First-principles data

| crystal | symmetry | functional | result | observed |
|---|---|---|---|---|
| SnCaAg2Se4 | I-42m | HISS | electron band mass 0.21 mₑ | - |
| GaBe2NiFe2 | P4/mmm | DFT-r2SCAN | magnetic moment 0.00 μB/atom | - |
| MoB2 | P63/mmc | DFT-r2SCAN | modulus of rigidity (G) 236 GPa; E-modulus 565 GPa; Poisson's ratio 0.20; volumetric mass density 7.13 g cm⁻³; bulk modulus 311 GPa; universal anisotropy index A^U 0.02 | MoB2 (R-3m): bulk modulus = 314 GPa (powder, synchrotron XRD in diamond anvil cell to 24.1 GPa); MoB2 (phase not stated): Young's modulus = 569 GPa, density = 7.78 g/cm³ (X-ray density from lattice constants) |
| Cs4Li2PBi | Amm2 | DFT-PBEsol | median photon energy of the optical transitions 2.735 eV | - |
| InTlCs2Cl4 | P2/m | r²SCAN+rVV10 shifted to the HSE06 gap | optical absorption edge at 1 μm⁻¹ (direct transitions only) 4.05 eV; calculated offset of the absorption onset above the band gap 0.47 eV; optical absorption edge at 10 μm⁻¹ (direct transitions only) 4.49 eV; direct absorption coefficient at 589 nm 0.00 per μm; ideal solar cell efficiency for a 0.5 μm thick absorber with direct absorption only 0.1 % | - |
| Ga2Pd2MgY | P-3m1 | DFT-r2SCAN | 400–700 nm absorption cross section per volume of a sphere in water in the small-particle limit 31 μm²/μm³; 700–1350 nm absorption cross section per volume of a sphere in water in the small-particle limit 3.5 μm²/μm³ | - |
| Cu2AgLaF8 | I-4 | DFT-HSE06 | maximum absolute local magnetic moment on Cu (atomic-sphere integration) 0.81 μ_B | - |
| NiMo3B3 | Cmcm | DFT-r2SCAN | average net Bader charge per Mo atom 0.82 e; average net Bader charge per Ni atom -0.28 e; average net Bader charge per B atom -0.72 e | - |